Calculated properties

[r2SCAN+U] Fe2SiO5 [I4_1/amd]: calculated density = 4.04 g/cm³, ΔE vs. competing phases = 54 meV/atom
[r2SCAN] LiScZn2Ge2 [P-3m1]: calculated density = 5.54 g/cm³, energy of cohesion = 3.16 eV atom⁻¹, Fermi-level density of states = 0.174 per eV per atom
[r2SCAN] MoFeB2 [Pnma]: calculated density = 7.75 g/cm³, energy of cohesion = 5.99 eV atom⁻¹, Fermi-level density of states = 0.407 per eV per atom
[r2SCAN] hexagonal C40 TiSi2: calculated density = 4.12 g/cm³, ΔE vs. competing phases = 39 meV/atom, Fermi-level density of states = 0.39 per eV per atom [measured: TiSi2 (C54, Fddd): density = 4.02 g/cm³]
[r2SCAN] NiFe2SnS6 [P-3m1]: calculated density = 3.86 g/cm³, ΔE vs. competing phases = 28 meV/atom, energy of cohesion = 3.99 eV atom⁻¹
[r2SCAN+rVV10] BiTeF [R3m]: calculated density = 7.32 g/cm³, energy of cohesion = 3.20 eV atom⁻¹
[PBEsol] YOs2Si2 [I4/mmm]: calculated density = 10.64 g/cm³, ⟨d_NN⟩ = 2.536 Å, cell parameter a = 4.123 Å, c = 9.650 Å, mean Os-site bond distance (CN = 4) = 2.379 Å [measured: a = 4.135 Å (diffraction)]
[r2SCAN] Ca2Ir3Be [R-3m]: calculated density = 11.02 g/cm³, Fermi-level density of states = 0.75 per eV per atom
[r2SCAN+U] monoclinic LaMn7O12: calculated density = 5.65 g/cm³, ΔE vs. competing phases = 6 meV/atom, Fermi-level density of states = 0.14 per eV per atom
[r2SCAN+U] NaSrFeF6 [P3]: calculated density = 3.92 g/cm³, ΔE vs. competing phases = 24 meV/atom
[r2SCAN] ThRu3B2 [P6/mmm]: calculated density = 11.41 g/cm³, ΔE vs. competing phases = 19 meV/atom, energy of cohesion = 6.73 eV atom⁻¹, Fermi-level density of states = 0.65 per eV per atom
[r2SCAN+rVV10] CsPbI3 [P-1]: calculated density = 4.92 g/cm³, energy of cohesion = 2.79 eV atom⁻¹
[r2SCAN] Ni2Zn2Ga [I4/mmm]: calculated density = 8.70 g/cm³, ΔE vs. competing phases = 31 meV/atom, energy of cohesion = 3.29 eV atom⁻¹, Fermi-level density of states = 0.32 per eV per atom
[r2SCAN+rVV10] Pb2GaCl7 [P31m]: calculated density = 4.07 g/cm³, ΔE vs. competing phases = 72 meV/atom, energy of cohesion = 3.21 eV atom⁻¹
[r2SCAN] Li2GaBO4 [I-4]: calculated density = 3.70 g/cm³, ΔE vs. competing phases = 31 meV/atom, energy of cohesion = 5.30 eV atom⁻¹
[r2SCAN] BaFeN2 [Cmce]: calculated density = 5.81 g/cm³, ΔE vs. competing phases = -18 meV/atom, energy of cohesion = 4.65 eV atom⁻¹
[r2SCAN+rVV10] Be4GaAsTe4 [Imm2]: calculated density = 5.12 g/cm³, energy of cohesion = 3.61 eV atom⁻¹
[r2SCAN] NbP [I4_1md]: calculated density = 6.44 g/cm³, ΔE vs. competing phases = -166 meV/atom, energy of cohesion = 6.02 eV atom⁻¹, Fermi-level density of states = 0.05 per eV per atom [measured: density = 6.48 g/cm³ (β)]
[r2SCAN] AlMo6S8 [P1]: calculated density = 5.20 g/cm³, ΔE vs. competing phases = 27 meV/atom, energy of cohesion = 4.91 eV atom⁻¹, Fermi-level density of states = 0.51 per eV per atom
[r2SCAN] Zr6BiSb [Pm-3]: calculated density = 8.09 g/cm³, ΔE vs. competing phases = 81 meV/atom, energy of cohesion = 5.24 eV atom⁻¹, Fermi-level density of states = 1.35 per eV per atom
[r2SCAN] Li3MnN2 [I-42d]: calculated density = 3.13 g/cm³, ΔE vs. competing phases = 79 meV/atom, energy of cohesion = 3.49 eV atom⁻¹ [measured: Li3MnN2 (cubic, CaF2-type superstructure): density = 3.07 g/cm³ (X-ray diffraction)]
[r2SCAN+rVV10] K2Ni4GeP3 [Pm]: calculated density = 4.17 g/cm³, energy of cohesion = 4.12 eV atom⁻¹, Fermi-level density of states = 0.278 per eV per atom
[PBE] Sc2Cu [I4/mcm]: calculated density = 4.18 g/cm³, ΔE vs. competing phases = 84 meV/atom, energy of cohesion = 4.05 eV atom⁻¹, Fermi-level density of states = 1.21 per eV per atom
[PBE] Li2Cu2HfS4 [Pma2]: calculated density = 4.00 g/cm³, energy of cohesion = 4.21 eV atom⁻¹
[PBEsol] Li3In2 [R-3m]: calculated density = 4.512 g/cm³, ⟨d_NN⟩ = 2.820 Å, cell parameter a = 4.696 Å, c = 14.48 Å, mean In-site bond distance (CN = 14) = 3.076 Å [measured: a = 4.748, c = 14.74 Å (diffraction)]
[r2SCAN] ε-HfH2 [I4/mmm]: calculated density = 11.61 g/cm³, ΔE vs. competing phases = -54 meV/atom, Fermi-level density of states = 0.15 per eV per atom [measured: density = 11.4 g/cm³ (tetragonal, 298 K)]
[r2SCAN] EuAlO(BO3) [P-6]: calculated density = 5.34 g/cm³, ΔE vs. competing phases = 66 meV/atom, energy of cohesion = 6.38 eV atom⁻¹
[r2SCAN+rVV10] Li7AsTe2 [P6_3/mmc]: calculated density = 3.16 g/cm³, energy of cohesion = 2.96 eV atom⁻¹
[r2SCAN] K2Mg(CO3)2 [R-3m]: calculated density = 2.80 g/cm³, ΔE vs. competing phases = -12 meV/atom, energy of cohesion = 5.30 eV atom⁻¹ [measured: density = 2.671 g/cm³ (single crystal)]
[r2SCAN+U] orthorhombic K2Mn2(SO4)3: calculated density = 3.08 g/cm³, ΔE vs. competing phases = -18 meV/atom [measured: K2Mn2(SO4)3 (manganolangbeinite, P213): density = 3.02 g/cm³]
[r2SCAN+rVV10] NiFe2S2 [C2]: calculated density = 5.43 g/cm³, ΔE vs. competing phases = 161 meV/atom, energy of cohesion = 4.47 eV atom⁻¹, Fermi-level density of states = 0.13 per eV per atom
[r2SCAN] CsRbO [R3m]: calculated density = 4.11 g/cm³, ΔE vs. competing phases = 19 meV/atom, energy of cohesion = 2.49 eV atom⁻¹